- Mg4SSe3 (Pm-3m, #221): DFT (PBEsol) volume 19.5 Å3/atom
- TiW2 (P-3m1, #164): r2SCAN meta-GGA volume 15.9 Å3/atom
- NaCl-type silver monofluoride: r2SCAN+D3 volume 14.7 Å3/atom; vs measured: volume = 14.89 Å³/atom (diffraction)
- Ba2BrCl3 (P-4m2, #115): r2SCAN+rVV10 volume 33.6 Å3/atom
- NbPoRb3Se3 (R3m, #160): r2SCAN+rVV10 volume 37.3 Å3/atom
- Eu2InNbO6 (P2_1/c, #14): r2SCAN meta-GGA volume 13.3 Å3/atom
- Ba3MgPt2O9 (P-3m1): r2SCAN meta-GGA volume 13.3 Å3/atom
- AlBi2Ga (Pmm2, #25), biaxial ε_∥ = +1.5%, (001) plane: DFT (PBEsol) volume 32.3 Å3/atom
- InPbPt10 (Pmmm, #47): r2SCAN meta-GGA volume 16.2 Å3/atom
- CoGa4Sm (Cmcm, #63): r2SCAN meta-GGA volume 17.1 Å3/atom; vs measured: volume = 17.32 Å³/atom (293 K, diffraction)
- C3Ta4Zn (P6_3/mmc, #194): r2SCAN meta-GGA volume 12.7 Å3/atom
- Rh2Ti4Zn3 (C2/m, #12): r2SCAN meta-GGA volume 15.0 Å3/atom
- Cu2Pd8Te (C2/m, #12): r2SCAN meta-GGA volume 14.9 Å3/atom
- O8TeTi3 (P1, #1): r2SCAN meta-GGA volume 18.2 Å3/atom
- CHfMo3N3 (Amm2, #38): r2SCAN meta-GGA volume 10.8 Å3/atom
- Ag (C2/m): r2SCAN+rVV10 volume 18.3 Å3/atom; vs measured: Ag (Fm-3m): volume = 17.06 Å³/atom (diffraction)
- defect chalcopyrite mercury gallium telluride: r2SCAN meta-GGA volume 32.7 Å3/atom
- AgAlGeS4 (I-4): HSE06 hybrid DFT volume 22.3 Å3/atom
- Al5Rh6Sc (Cmmm, #65): r2SCAN meta-GGA volume 13.7 Å3/atom
- Fe4HfZr (P-3m1, #164): HSE06 hybrid DFT volume 15.5 Å3/atom
- In2Pd3 (P-3m1, #164): r2SCAN meta-GGA volume 18.9 Å3/atom
- In2P4SnZn (I-4, #82): r2SCAN meta-GGA volume 24.1 Å3/atom
- GeNa2Rb2S4 (C2/c, #15): r2SCAN+rVV10 volume 27.4 Å3/atom
- Ba2Cd3O6Zn (C2, #5): WC volume 15.3 Å3/atom
- CsI3In (R-3, #148): DFT (PBEsol) volume 43.5 Å3/atom
- As3GeZr2 (P-4m2, #115): r2SCAN meta-GGA volume 19.1 Å3/atom
- CHfSeZr (P6_3mc, #186): r2SCAN meta-GGA volume 16.2 Å3/atom
- BiCd2SbZn (R3m, #160): r2SCAN+D4 volume 30.3 Å3/atom
- BBaFO3Zn (P-6, #174): r2SCAN meta-GGA volume 13.6 Å3/atom; vs measured: volume = 13.59 Å³/atom (diffraction)
- TiTaMo3 (Fmm2): EAM (force field) volume 16.4 Å3/atom
- BNbO4 (F-43m, #216): r2SCAN+D3(BJ)-ATM volume 18.2 Å3/atom; vs measured: BNbO4 (I41/amd): volume = 8.81 Å³/atom (diffraction)
- CaGe (Cmcm, #63): r2SCAN meta-GGA volume 24.6 Å3/atom